Q: What cell volume has been measured for DyMg2 (MgZn2 type (C14), P63/mmc, 12 atoms per cell)?
A: 306.3 Å³, or 25.53 Å³ per atom.

Q: What cell volume has been measured for Th (fcc, Fm-3m, 4 atoms per cell, 298 K)?
A: 131.4 Å³, or 32.86 Å³ per atom.

Task: give the experimental result for CsI (CsCl type, Pm-3m, 2 atoms per cell, powder, 300 K, X-ray diffraction).
Answer: cell volume 95.26 Å³, or 47.63 Å³ per atom

Q: What cell volume has been measured for ZnSnAs2 (tetragonal, I-42d, Z = 4)?
A: 400.8 Å³, or 25.05 Å³ per atom.

Q: What cell volume has been measured for ZnCo2O4 (Fd-3m, 56 atoms per cell, powder X-ray diffraction)?
A: 529 Å³, or 9.45 Å³ per atom.

Task: give the experimental result for LaVO3 (cubic perovskite, Pm-3m, 5 atoms per cell, 1373 K, X-ray diffraction).
Answer: cell volume 62.1 Å³, or 12.42 Å³ per atom

Task: give the experimental result for YbPd3 (Pm-3m, Z = 1, diffraction).
Answer: cell volume 65.76 Å³, or 16.44 Å³ per atom

Q: What cell volume has been measured for P2H11C3NO6 (P212121, 92 atoms per cell, 293 K, diffraction)?
A: 862.4 Å³, or 9.37 Å³ per atom.

Task: give the experimental result for CoFe2O4 (Fd-3m, Z = 8, powder X-ray diffraction).
Answer: cell volume 589.8 Å³, or 10.53 Å³ per atom

Q: What cell volume has been measured for PrBS3 (Pna21, 20 atoms per cell, 295 K, diffraction)?
A: 403.1 Å³, or 20.15 Å³ per atom.

Q: What cell volume has been measured for Sr3Ti2O5F4 (I4/mmm, Z = 2, 295 K, powder XRD)?
A: 357.2 Å³, or 12.76 Å³ per atom.

Q: What cell volume has been measured for Ge3Bi2Te6 (R3m, hexagonal axes, Z = 3, diffraction)?
A: 936.3 Å³, or 28.37 Å³ per atom.

Q: What cell volume has been measured for SiP2O7 (P21/c, Z = 4, diffraction)?
A: 440.4 Å³, or 11.01 Å³ per atom.

Q: What cell volume has been measured for Gd2Tl (P63/mmc, 6 atoms per cell, diffraction)?
A: 170 Å³, or 28.34 Å³ per atom.

Q: What cell volume has been measured for Rb2LiYCl6 (elpasolite (cubic K2NaAlF6 type), Fm-3m, Z = 4, powder X-ray diffraction)?
A: 1107 Å³, or 27.67 Å³ per atom.

Task: give the experimental result for CsCu2H2C3N3O (Pbca, Z = 8, diffraction).
Answer: cell volume 1610 Å³, or 16.78 Å³ per atom